Reported measurements

compound & method & volume of the unit cell [Å³] \\
\hline
K3H5Pd (P4/mbm, 18 atoms per cell, diffraction) & experiment & 321 \\